Computed values

| crystal | symmetry | functional | phonon thermal conductivity at T = 300 K (Slack model) [W/m-K] | measured |
|---|---|---|---|---|
| CsInSn2Te6 | P1 | Slack's formula on r2SCAN+rVV10's elastic constants | 0.7 | - |
| NaF | P63/mmc | Slack's formula on r2SCAN's elastic constants | 10.7 | NaF (Fm-3m): thermal conductivity = 18.7 W/(m K) (295 K, experimental value quoted from Smirnov) |